DFT results

r²SCAN+rVV10 gives Mg2Rh (P-3m1) a computed band gap of 0.00 eV.
r2SCAN predicts that BaPaMoO6 (P-31c) has a computed band gap of 0.36 eV.
HSE06 gives Ba4Ta2O9 (C2/c) a computed band gap of 4.98 eV.
B3LYP predicts that willemite-type Zn2GeO4 (at the r²SCAN equilibrium geometry) has a computed band gap of 4.33 eV. Measurements on it find a band gap of 4.4 eV (powder, diffuse reflectance).